AgCo2Y2 (Cmmm) by DFT (r2SCAN) → maximum spin moment within an atomic sphere 1.49 μB
MnLaB4 (Pbam) by DFT (r2SCAN) → maximum spin moment within an atomic sphere 2.70 μB, energy difference E_non-AM − EAM between the most stable non-altermagnetic and altermagnetic orders -6.1 meV per magnetic atom
WYBa2O6 (C2/m) by r²SCAN+U → maximum spin moment within an atomic sphere 0.42 μB
EuI2O6 (C2/c) by DFT (r2SCAN) → maximum spin moment within an atomic sphere 6.68 μB
SrCaVP2O8 (P-1) by r²SCAN+U → maximum spin moment within an atomic sphere 2.23 μB
ZrNi3S3 (R-3) by DFT (r2SCAN) → maximum spin moment within an atomic sphere 0.52 μB
MnN2S2 (P-1) by r²SCAN+rVV10 → maximum spin moment within an atomic sphere 2.94 μB
Ca2MnGa3 (P63/mmc) by DFT (r2SCAN) → maximum spin moment within an atomic sphere 3.78 μB, energy difference E_non-AM − EAM between the most stable non-altermagnetic and altermagnetic orders -39 meV per magnetic atom
Fe3TaTi2 (P4/mmm) by DFT (r2SCAN) → maximum spin moment within an atomic sphere 1.33 μB
FeLa2Si3 (Fmmm) by DFT (r2SCAN) → maximum spin moment within an atomic sphere 2.44 μB
Cu2MnGeS4 (Pmn21) by DFT (r2SCAN) → maximum spin moment within an atomic sphere 4.15 μB, energy difference E_non-AM − EAM between the most stable non-altermagnetic and altermagnetic orders -5.4 meV per magnetic atom; vs measured: ordered moment = 4.3 μB (for Mn, neutron diffraction)
Al5FeTi (P4/mmm) by DFT (r2SCAN) → maximum spin moment within an atomic sphere 1.36 μB
CrFeO4F (C2/c) by r²SCAN+U → maximum spin moment within an atomic sphere 3.99 μB, energy difference E_non-AM − EAM between the most stable non-altermagnetic and altermagnetic orders -1.4 meV per magnetic atom
CsCl-type CuGd by DFT (r2SCAN) → maximum spin moment within an atomic sphere 7.19 μB
Ga4MnBeSe8 (P-4) by DFT (r2SCAN) → maximum spin moment within an atomic sphere 4.23 μB
L12 Pt3Cr by DFT (r2SCAN) → maximum spin moment within an atomic sphere 3.14 μB; vs measured: ordered moment = 2.22 μB (for Cr, 300 K, ordered alloy)
CdCeRbTe3 (Cmcm) by r²SCAN+rVV10 → maximum spin moment within an atomic sphere 1.05 μB, energy difference E_non-AM − EAM between the most stable non-altermagnetic and altermagnetic orders -0.9 meV per magnetic atom
RuCo2Nb (P4/mmm) by DFT (r2SCAN) → maximum spin moment within an atomic sphere 1.48 μB, energy difference E_non-AM − EAM between the most stable non-altermagnetic and altermagnetic orders -26 meV per magnetic atom
Zr2CrSrN4 (Cmcm) by DFT (r2SCAN) → maximum spin moment within an atomic sphere 1.71 μB
Fe3OF5 (Cmmm) by r²SCAN+U → maximum spin moment within an atomic sphere 3.86 μB
Al7Mn5Y (Cm) by DFT (r2SCAN) → maximum spin moment within an atomic sphere 3.26 μB
NbRb2F6 (P-3m1) by DFT (r2SCAN) → maximum spin moment within an atomic sphere 0.48 μB
ZnVO5P (C2/c) by r²SCAN+U → maximum spin moment within an atomic sphere 1.51 μB, energy difference E_non-AM − EAM between the most stable non-altermagnetic and altermagnetic orders -18 meV per magnetic atom
VO5Se (C2/c) by DFT (r2SCAN) → maximum spin moment within an atomic sphere 0.78 μB, energy difference E_non-AM − EAM between the most stable non-altermagnetic and altermagnetic orders -2.7 meV per magnetic atom
WCrGaO6 (P42nm) by r²SCAN+U → maximum spin moment within an atomic sphere 2.41 μB, energy difference E_non-AM − EAM between the most stable non-altermagnetic and altermagnetic orders -0.4 meV per magnetic atom
CaCuPdF6 (P42nm) by r²SCAN+U → maximum spin moment within an atomic sphere 1.40 μB, avg. spin splitting (VBM − 1 eV to VBM) 0.058 eV, mean spin-splitting energy over the first 1 eV of the unoccupied bands 0.048 eV, energy difference E_non-AM − EAM between the most stable non-altermagnetic and altermagnetic orders 0.9 meV per magnetic atom
pyrochlore Os2KO6 by DFT (r2SCAN) → maximum spin moment within an atomic sphere 0.66 μB
FeTlO3 (Pnma) by r²SCAN+U → maximum spin moment within an atomic sphere 3.96 μB, avg. spin splitting (VBM − 1 eV to VBM) 0.022 eV, mean spin-splitting energy over the first 1 eV of the unoccupied bands 0.013 eV, energy difference E_non-AM − EAM between the most stable non-altermagnetic and altermagnetic orders 23 meV per magnetic atom
Al3Mn4Cr2C3 (C2/c) by DFT (r2SCAN) → maximum spin moment within an atomic sphere 2.67 μB, avg. spin splitting (VBM − 1 eV to VBM) 0.042 eV, mean spin-splitting energy over the first 1 eV of the unoccupied bands 0.038 eV, maximum current spin polarization 10 %, energy difference E_non-AM − EAM between the most stable non-altermagnetic and altermagnetic orders 6.7 meV per magnetic atom
Cs2CoCl4 (Pnma) by r²SCAN+U+rVV10 → maximum spin moment within an atomic sphere 2.56 μB, energy difference E_non-AM − EAM between the most stable non-altermagnetic and altermagnetic orders -0.6 meV per magnetic atom; vs measured: ordered moment = 1.7 μB (orthorhombic Pnma, single crystal, for Co, 0.08 K, single-crystal neutron diffraction)
CoAl2S4 (Fd-3m) by DFT (r2SCAN) → maximum spin moment within an atomic sphere 2.35 μB
La2Fe3Ge5 (C2/m) by DFT (r2SCAN) → maximum spin moment within an atomic sphere 2.63 μB, energy difference E_non-AM − EAM between the most stable non-altermagnetic and altermagnetic orders -57 meV per magnetic atom